Simulation summary

NaPbCuO4 (Imma, orthorhombic)
functional: DFT-r2SCAN
distance to the next valence band: 0.35 eV

antiperovskite Mn3AgN (Pm-3m)
functional: DFT-r2SCAN
shear modulus: 88.9 GPa
Young's modulus: 218 GPa
Poisson ratio: 0.23
density: 7.31 g/cm³
hydrostatic bulk modulus: 133 GPa
universal anisotropy index: 0.00

TiPtZn (P63/mmc)
functional: DFT-r2SCAN
remark: The state that began with all its spins parallel has lost its moments, and lies 16 meV per spin above this order in r2SCAN, which is far more than parallel spins do in the model. So its spins don't follow the model, and none of these values can be relied on
Curie Weiss temperature: 60 K

Sr2CoHfO6 (P4/mmm, tetragonal)
functional: r2SCAN+U
electrons per atom (filled shells, Co 3d): 6.7
band centre from the Fermi level (filled shells, Co 3d): -5.45 eV
electrons per atom (filled shells, Hf 5d): 1.8
band centre from the Fermi level (filled shells, Hf 5d): -3.81 eV
electrons per atom (filled shells, O 2p): 5.1
band centre from the Fermi level (filled shells, O 2p): -2.61 eV

Pb4Cd2Se5Te (P-3m1, trigonal)
functional: r2SCAN+SOC
energy of formation: -0.56 eV/atom

Tl2CuCoO4 (Fddd, orthorhombic)
functional: r2SCAN+U+rVV10
electron mass (along a): 0.60 m_e
electron mass (along c): 2.4 m_e
electron mass (along b): 2.5 m_e

Ni2Ir (Cm)
functional: r2SCAN + spin-orbit coupling
spin magnetisation: 0.73 T

Li2CuBr2Cl (Cmc21, orthorhombic)
functional: DFT-r2SCAN
electron density of states mass: 0.40 m_e
effective density of conduction states at 300 K: 6.3e+18 per cm³
distance to the next conduction band: 1.86 eV
hole mass: 8.7 m_e
hole density of states mass: 13 m_e
effective density of valence states at 300 K: 1.2e+21 per cm³

Ti4Pd2In5 (P2/m, monoclinic)
functional: DFT-r2SCAN
states at the Fermi level: 0.33 per eV per atom

inverse perovskite Ti3AlN, Cu in dilute solid solution
functional: DFT-r2SCAN
remark: it replaces Al; with a chemical potential of -0.78 eV for the replaced atom
heat of solution from its element: -0.34 eV

AgIrF5 (C2/c, monoclinic)
functional: r2SCAN shifted to the HSE06 gap
refractive index at long wavelengths: 1.88
electronic permittivity: 3.55
refractive index at 589 nm: 2.36
birefringence at long wavelengths: 0.223
birefringence at 589 nm: 0.865
onset of direct absorption at 1 per μm: 2.01 eV

SrMo3Te3 (21-30) (P63/m, hexagonal)
functional: r2SCAN+rVV10
work function: 3.48 eV

RbNp2Cl11 (Ibam, orthorhombic)
functional: r2SCAN+U
field gradient Vzz (Rb): 1.08 ×10²¹ V/m²
field gradient's asymmetry (Rb): 0.61
quadrupole coupling size (Rb): 3.48 MHz
highest NQR line (Rb): 1.84 MHz

CsY(SeO3)2 (Pa-3)
functional: DFT-r2SCAN
mean phonon frequency (Cs): 61 cm-1
mean phonon frequency (Y): 184 cm-1
mean phonon frequency (Se): 257 cm-1
mean phonon frequency (O): 396 cm-1

Mg2ReN3 (C2/c, monoclinic)
functional: DFT-r2SCAN
energy of formation: -0.64 eV/atom

rhombohedral YOF, substitutional Zr impurity at the Y site
functional: r2SCAN with HSE06 band edges
zero phonon line (hole capture at charge 0): 5.52 eV
relaxation energy (hole capture at charge 0): 1.23 eV
mean phonon energy (hole capture at charge 0): 63 meV
lower bound on the Huang Rhys factor (hole capture at charge 0): 19.5
classical barrier to nonradiative capture (hole capture at charge 0): 3.74 eV
emission peak if radiative (hole capture at charge 0): 4.29 eV

InAuO2 (P63/mmc, hexagonal)
functional: N12
volume: 14.6 Å³/atom

ilmenite-type LiAsO3
functional: r2SCAN+rVV10
bulk modulus: 112 GPa

TiVSi (P4/nmm), +1% uniaxial strain along [100]
functional: DFT-r2SCAN
volume: 14.4 Å³/atom

CdHfO3 (I4/mcm, tetragonal)
functional: DFT-r2SCAN
volume: 12.7 Å³/atom

Rb2KUF6 (P21/c, monoclinic)
functional: r2SCAN+U
electrons per atom (filled shells, U 5f): 3.3
band centre from the valence band top (filled shells, U 5f): -0.10 eV
electrons per atom (filled shells, F 2p): 5.6
band centre from the valence band top (filled shells, F 2p): -6.54 eV

α-AgSbS2 (C2/c)
functional: DFT-r2SCAN
electrons per atom (filled shells, Ag 4d): 9.8
band centre from the valence band top (filled shells, Ag 4d): -3.08 eV
electrons per atom (filled shells, Sb 5s): 1.8
band centre from the valence band top (filled shells, Sb 5s): -8.39 eV
electrons per atom (filled shells, Sb 5p): 2.4
electrons per atom (filled shells, S 3p): 4.7

vacancy-ordered double perovskite Rb2PtI6
functional: r2SCAN+rVV10
calculated band gap: 0.45 eV
experiment: optical gap = 1.33 eV (powder)

Mg(NO3)2·2H2O (P21/c, monoclinic)
functional: r2SCAN+rVV10
elastic constant (C46): -1.9 GPa

amorphous HfAl2O5, Zr on Al's site, mean over sites
functional: DFT-r2SCAN
remark: the same calculation in HSE06 failed its lab check; a learned potential made the glass
transition level above valence band (+1/0): 3.83 eV
transition level above valence band (0/-1): 4.08 eV
transition level above valence band (+1/-1): 3.96 eV

T1-Mo5Si3, Hf in dilute solid solution
functional: DFT-r2SCAN
remark: it replaces Mo
heat of solution at saturation: 0.38 eV
change of volume: 5.2 Å³ per solute atom

TlSiS3 (P-31m), +1.5% biaxial strain in the (0001) plane
functional: r2SCAN+D4
energy relative to the unstrained cell: 3.951 meV/atom
mean in-plane stress, positive in tension: 1.870 GPa

Ta2Te (P4/nmm, tetragonal)
functional: r2SCAN+rVV10
mean on site force constant (Ta): 195 N/m
mean on site force constant (Te): 116 N/m

Zn2GeSiAs4 (I-4, tetragonal), p-type conduction
functional: HSE06 + spin-orbit coupling
Seebeck coefficient at 900 K (doping 1e+18 per cm³): 629 μV/K
Seebeck coefficient at 900 K (doping 1e+19 per cm³): 432 μV/K
Seebeck coefficient at 900 K (doping 1e+20 per cm³): 247 μV/K
Seebeck coefficient at 900 K (doping 1e+21 per cm³): 109 μV/K

Bi2AsS2 (C2/m, monoclinic), missing As atom
functional: r2SCAN+rVV10 with HSE06 band edges
zero phonon line (hole capture at charge 0): 0.40 eV
relaxation energy (hole capture at charge 0): 0.49 eV
mean phonon energy (hole capture at charge 0): 9 meV
lower bound on the Huang Rhys factor (hole capture at charge 0): 55.1
classical barrier to nonradiative capture (hole capture at charge 0): 0.00 eV

InVF6 (Fm-3m, cubic), on the lattice of LuVF6
functional: PBEsol+DMFT
largest lasting moment of a d shell in the paramagnet: 1.971 μB
largest instantaneous moment of a d shell: 2.078 μB

TaIrCo4 (F-43m, cubic), +1.5% biaxial strain in the (001) plane, other dimensions held
functional: DFT (LDA)
remark: doubtful
magnetocrystalline anisotropy (positive for an easy axis): 0.038 meV/atom
magnetocrystalline anisotropy per volume (positive for an easy axis): 0.521 MJ/m³
orbital moment of the most magnetic element: 0.046 μB
energy relative to the unstrained cell: 9.860 meV/atom
mean in-plane stress, positive in tension: 8.915 GPa